We ran r2SCAN, harmonic, at constant volume on Li3AlF6 (trilithium hexafluoroaluminate) (C2, #5) and found that its harmonic heat capacity at 298 K by r2SCAN is 194 J/(mol K). When Li3AlF6 (Pna21) is measured, the heat capacity is 48.4 cal/(mol K) (298 K). We ran PET-OMAD, quasi-harmonic to first order, at constant pressure (on a structure that the potential relaxed and DFT didn't) on Li2Ti2CO2 (R-3m, #166) and found that its heat capacity at constant pressure at 300 K by a learned potential is 126.0 J/(mol K). When KH (Fm-3m) is calculated with GGA-PBE (remark: doubtful), the mean linear thermal expansion coefficient at 300 K is 39.97 10⁻⁶/K, the mean Grüneisen parameter at 300 K is 1.200, the heat capacity at constant pressure at 300 K is 40.02 J/(mol K) and the entropy at 298.15 K is 51.76 J/(mol K). As measured, it has a linear thermal expansion coefficient of 36 10⁻⁶/K (295 K, quoted from Handbook of Physical Quantities) and a heat capacity of 37.91 J/(mol K) (B1, 298 K). We ran GGA-PBEsol on CaMg3S4 (Pm-3m, #221) and found that its mean linear thermal expansion coefficient at 300 K is 16.47 10⁻⁶/K, its mean Grüneisen parameter at 300 K is 1.790, its heat capacity at constant pressure at 300 K is 186.96 J/(mol K) and its entropy at 298.15 K is 218.16 J/(mol K). When Cs2HgO2 (I4/mmm) is calculated with PET-OMAD-S (machine-learned potential), the lowest optical phonon at the zone centre (negative if imaginary) is 50.32 cm⁻¹, the mean linear thermal expansion coefficient at 300 K is 28.20 10⁻⁶/K, the thermal expansion coefficient across the c axis at 300 K is 38.91 10⁻⁶/K, the thermal expansion coefficient along the c axis at 300 K is 6.771 10⁻⁶/K, the mean Grüneisen parameter at 300 K is 1.360 and the heat capacity at constant pressure at 300 K is 118.05 J/(mol K). When AcP (actinium phosphide) (Fm-3m, #225) is calculated with PBEsol, harmonic, at constant volume, the harmonic heat capacity at 298 K by PBEsol is 47.6 J/(mol K). We ran GGA-PBEsol on AlNi (R-3m, #166) and found that its entropy at 298.15 K is 52.22 J/(mol K). As measured, AlNi (CsCl type, Pm-3m) has a standard entropy of 12.93 cal/(mol K) (298 K). When AuAg (P4/mmm, #123) is calculated with GGA-PBEsol, the lowest optical phonon at the zone centre (negative if imaginary) is 101.9 cm⁻¹, the mean linear thermal expansion coefficient at 300 K is 15.01 10⁻⁶/K, the heat capacity at constant pressure at 300 K is 50.88 J/(mol K) and the entropy at 298.15 K is 87.68 J/(mol K). As measured, Au0.5Ag0.5 (alloy, Fm-3m) has a linear thermal expansion coefficient of 16.4 10⁻⁶/K (273 to 373 K, weighing in water at several temperatures). When Ag3Pb (Pm-3m, #221) is calculated with PET-OMAD-S (machine-learned potential), the mean linear thermal expansion coefficient at 300 K is 23.49 10⁻⁶/K, the mean Grüneisen parameter at 300 K is 2.570, the heat capacity at constant pressure at 300 K is 103.76 J/(mol K) and the entropy at 298.15 K is 201.76 J/(mol K). We ran GGA-PBEsol on half-Heusler NbFeBi and found that its lowest optical phonon at the zone centre (negative if imaginary) is 181.9 cm⁻¹, its mean electronic relative permittivity is 26.20, its mean linear thermal expansion coefficient at 300 K is 7.640 10⁻⁶/K, its mean Grüneisen parameter at 300 K is 1.762, its heat capacity at constant pressure at 300 K is 70.47 J/(mol K) and its entropy at 298.15 K is 95.34 J/(mol K). When scheelite calcium tungsten oxide (CaWO4) is calculated with PET-OMAD-S (machine-learned potential), the lowest optical phonon at the zone centre (negative if imaginary) is 72.18 cm⁻¹, the mean linear thermal expansion coefficient at 300 K is 10.31 10⁻⁶/K, the mean Grüneisen parameter at 300 K is 1.020, the heat capacity at constant pressure at 300 K is 115.02 J/(mol K) and the entropy at 298.15 K is 131.64 J/(mol K). As measured, CaWO4 (I41/a) has a linear thermal expansion coefficient of 14.1 10⁻⁶/K (scheelite, polycrystal, 298 to 1123 K, dilatometry), a Grüneisen parameter of 1.248 (tetragonal, 293 K, Hill average of measured adiabatic single-crystal elastic constants), a heat capacity of 27.9 cal/(mol K) (292 to 322 K) and a standard entropy of 126.4 J/(mol K) (scheelite, 298.15 K). When Cd3SnTe4 (P4/mmm, #123) is calculated with GGA-PBEsol, the lowest optical phonon at the zone centre (negative if imaginary) is 20.88 cm⁻¹, the mean linear thermal expansion coefficient at 300 K is 20.82 10⁻⁶/K, the thermal expansion coefficient across the c axis at 300 K is 23.04 10⁻⁶/K, the thermal expansion coefficient along the c axis at 300 K is 16.38 10⁻⁶/K, the mean Grüneisen parameter at 300 K is 2.298 and the heat capacity at constant pressure at 300 K is 206.64 J/(mol K). When BaO (barium monoxide) (Fm-3m, #225) (temperature: 1200) is calculated with PET-OMAD, anharmonic (SCPH) (on a structure that the potential relaxed and DFT didn't), the vibrational free energy at 1200 K by SCPH in a learned potential is -552.3 meV per atom, the vibrational entropy at 1200 K by SCPH in a learned potential is 137.0 J/(mol K) and the temperature from which it is stable by SCPH in a learned potential is 0.0 K. We ran a learned potential, quasi-harmonic to first order, at constant pressure, on a structure that the potential relaxed and DFT didn't on TiP2S7 (Fdd2, #43) and found that its heat capacity at constant pressure at 300 K by a learned potential is 209 J/(mol K). When H-phase Ti2CS is calculated with PET-OMAD, quasi-harmonic to first order, at constant pressure (on a structure that the potential relaxed and DFT didn't), the heat capacity at constant pressure at 300 K by a learned potential is 78.8 J/(mol K). When NaTaSe2 (P6_3/mmc, #194) (element: Ta) is calculated with a learned potential, harmonic, at constant volume, on a structure that the potential relaxed and DFT didn't, the harmonic heat capacity at 298 K by a learned potential is 93.6 J/(mol K). We ran GGA-PBEsol on full-Heusler LiRhGa2 and found that its lowest optical phonon at the zone centre (negative if imaginary) is 165.3 cm⁻¹, its mean linear thermal expansion coefficient at 300 K is 14.75 10⁻⁶/K, its mean Grüneisen parameter at 300 K is 1.917, its heat capacity at constant pressure at 300 K is 93.96 J/(mol K) and its entropy at 298.15 K is 127.72 J/(mol K). When BaAgTeF (P4/nmm, #129) is calculated with GGA-PBEsol, the lowest optical phonon at the zone centre (negative if imaginary) is 34.39 cm⁻¹, the mean linear thermal expansion coefficient at 300 K is 20.60 10⁻⁶/K, the mean Grüneisen parameter at 300 K is 1.730, the heat capacity at constant pressure at 300 K is 99.56 J/(mol K) and the entropy at 298.15 K is 174.00 J/(mol K). When NaHgBi (F-43m, #216) is calculated with PBEsol, harmonic, the ratio of the lowest phonon gap's upper edge to its lower (1 if there is no gap) by PBEsol is 1.63, the zero-point energy by PBEsol is 17.2 meV per atom, the vibrational entropy at 298 K by PBEsol is 147.6 J/(mol K) and the harmonic heat capacity at 298 K by PBEsol is 73.2 J/(mol K). When wulfenite (lead(II) molybdate) (PbMoO4) (I4_1/a, #88) is calculated with PET-OMAD-S (machine-learned potential), the lowest optical phonon at the zone centre (negative if imaginary) is 63.04 cm⁻¹, the mean linear thermal expansion coefficient at 300 K is 16.37 10⁻⁶/K, the mean Grüneisen parameter at 300 K is 1.516, the heat capacity at constant pressure at 300 K is 121.50 J/(mol K) and the entropy at 298.15 K is 162.90 J/(mol K). Experimentally, it has a linear thermal expansion coefficient of 18.7 10⁻⁶/K (powder, 298 to 1173 K, high-temperature X-ray diffraction), a Grüneisen parameter of 1.393 (298 K, Hill average from single-crystal elastic constants, ultrasonic pulse), a heat capacity of 119.7 J/(mol K) (298.15 K, evaluated compilation) and a standard entropy of 166 J/(mol K) (tetragonal). We ran PET-OMAD-S (machine-learned potential) on CuAu-type InGaP2 and found that its mean linear thermal expansion coefficient at 300 K is 4.695 10⁻⁶/K, its mean Grüneisen parameter at 300 K is 0.609, its heat capacity at constant pressure at 300 K is 89.68 J/(mol K) and its entropy at 298.15 K is 120.60 J/(mol K). We ran PET-OMAD-S (machine-learned potential) on AlB2-type HfB2 (P6/mmm) and found that its entropy at 298.15 K is 45.93 J/(mol K). In experiments on it, the standard entropy is 10.2 cal/(mol K) (298 K). When cadmium tin phosphide chalcopyrite (CdSnP2) is calculated with a learned potential, harmonic, at constant volume, on a structure that the potential relaxed and DFT didn't, the harmonic heat capacity at 298 K by a learned potential is 90.0 J/(mol K). When Ca3CoScO6 (R-3c, #167) is calculated with r2SCAN, harmonic, the vibrational entropy at 298 K by r2SCAN is 191 J/(mol K), the lowest phonon among the waves that double the cell (negative if imaginary) by r2SCAN is 102 cm⁻¹, the highest phonon at Γ without the LO shift by r2SCAN is 643 cm⁻¹, the mean phonon frequency by r2SCAN is 352 cm⁻¹, the zero-point energy by r2SCAN is 65.5 meV per atom and the most imaginary phonon (negative, or 0 if there is none) by r2SCAN is 0 cm⁻¹. When HfPtSi (Pnma) is calculated with PET-OMAD-S (machine-learned potential), the lowest optical phonon at the zone centre (negative if imaginary) is 79.35 cm⁻¹, the mean linear thermal expansion coefficient at 300 K is 8.618 10⁻⁶/K, the mean Grüneisen parameter at 300 K is 2.025, the heat capacity at constant pressure at 300 K is 69.42 J/(mol K) and the entropy at 298.15 K is 96.57 J/(mol K). When rock-salt lithium hydride (LiH) (at 20 GPa) is calculated with GGA-PBEsol, the mean linear thermal expansion coefficient at 300 K is 8.007 10⁻⁶/K, the mean Grüneisen parameter at 300 K is 0.825, the heat capacity at constant pressure at 300 K is 19.850 J/(mol K) and the entropy at 298.15 K is 11.192 J/(mol K). When LiH (Fm-3m) at ambient pressure is measured, the heat capacity is 27.9 J/(mol K) (298.15 K). When LiH (NaCl type, Fm-3m) at ambient pressure is measured, the linear thermal expansion coefficient is 36 10⁻⁶/K. When LiH (cubic, Fm-3m) at ambient pressure is measured, the standard entropy is 20 J/(mol K). We ran GGA-PBEsol on KRh2P2 (I4/mmm, #139) and found that its lowest optical phonon at the zone centre (negative if imaginary) is 99.09 cm⁻¹, its mean linear thermal expansion coefficient at 300 K is 15.74 10⁻⁶/K, its mean Grüneisen parameter at 300 K is 1.192, its heat capacity at constant pressure at 300 K is 115.20 J/(mol K) and its entropy at 298.15 K is 145.60 J/(mol K). We ran harmonic phonons (r2SCAN+U, with PBEsol+U's Born charges) on LiZnCrF6 (P42nm) and found that its ratio of the lowest phonon gap's upper edge to its lower (1 if there is no gap) by r2SCAN+U is 1, its zero-point energy by r2SCAN+U is 56.8 meV per atom, its vibrational entropy at 298 K by r2SCAN+U is 189.9 J/(mol K) and its harmonic heat capacity at 298 K by r2SCAN+U is 183.6 J/(mol K). We ran a learned potential, harmonic, on a structure that the potential relaxed and DFT didn't on BaPbBr3Cl (Pmc2_1, #26) and found that its ratio of the lowest phonon gap's upper edge to its lower (1 if there is no gap) by a learned potential is 1, its zero-point energy by a learned potential is 17.9 meV per atom and its vibrational entropy at 298 K by a learned potential is 285.6 J/(mol K). When NaCd4P3 (P4/mmm, #123) (temperature: 300) is calculated with PET-OMAD, anharmonic (SCPH), at 300 K (on a structure that the potential relaxed and DFT didn't), the vibrational entropy at 300 K by SCPH in a learned potential is 328.0 J/(mol K). When Li4Hf16Pd17Sn17 (I-4) (element: Sn) is calculated with PBEsol, harmonic, the ratio of the lowest phonon gap's upper edge to its lower (1 if there is no gap) by PBEsol is 1.34, the zero-point energy by PBEsol is 28.9 meV per atom, the vibrational entropy at 298 K by PBEsol is 1912 J/(mol K), the mean frequency of Sn's vibrations by PBEsol is 143 cm⁻¹, the mean force constant of Sn by PBEsol is 157 N/m and the root-mean-square displacement of Sn along one axis at 0 K by PBEsol is 0.0337 Å. When SrAgP (P6_3/mmc, #194) (element: Sr) is calculated with PBEsol, harmonic, the ratio of the lowest phonon gap's upper edge to its lower (1 if there is no gap) by PBEsol is 1.21, the zero-point energy by PBEsol is 27.0 meV per atom, the vibrational entropy at 298 K by PBEsol is 113.4 J/(mol K), the mean frequency of Sr's vibrations by PBEsol is 110 cm⁻¹, the mean force constant of Sr by PBEsol is 67 N/m and the root-mean-square displacement of Sr along one axis at 0 K by PBEsol is 0.0438 Å.